First-principles data

With a hybrid's calculation of manganese's light (HSE06 ΔSCF on r2SCAN+U's structure, scaled to measurement), we obtain for zinc aluminate spinel a Mn²⁺ emission energy of 2.393 eV.
With a hybrid's calculation of manganese's light (HSE06 ΔSCF on r2SCAN+U's structure, scaled to measurement), we obtain for KZnZrF7 (Cmcm) a Mn²⁺ emission energy of 2.28 eV.